Measured properties

composition, source, unit cell volume [Å³]
"PtMg (B20, P213, Z = 4)", measured, 114.8
"NaH6ClO5 (P-1, Z = 2, diffraction)", measured, 280.8
"CdC6O4N2H4S3 (P212121, Z = 4, 293 K, diffraction)", measured, 1002
"BaLu2Te4 (Pnma, Z = 4, 293 K, diffraction)", measured, 945.8
"LiSi3Pd (I4mm, 10 atoms per cell, diffraction)", measured, 177.8
"SrMoO4 (tetragonal, I41/a, 24 atoms per cell)", measured, 345.1
"HoFeO3 (Pnma, Z = 4, diffraction)", measured, 224.3
"Ni2SiO4 (γ (spinel), Fd-3m, 56 atoms per cell, 296 K, X-ray diffraction)", measured, 520.3
"Ga3Sc5 (Si3Mn5 type, P63/mcm, 16 atoms per cell)", measured, 340.2
"Cr2S3 (rhombohedral, R-3, hexagonal axes, 30 atoms per cell)", measured, 509.2
"Cs2LiEuCl6 (elpasolite (cubic K2NaAlF6 type), Fm-3m, 40 atoms per cell, powder X-ray diffraction)", measured, 1176
"LuPd2Sn (Fm-3m, 16 atoms per cell, powder X-ray diffraction)", measured, 293.3